Be3Al2Si6O18 (P6/mcc, Z = 2, diffraction) | experimental | unit cell volume 675.2 Å³, or 11.64 Å³ per atom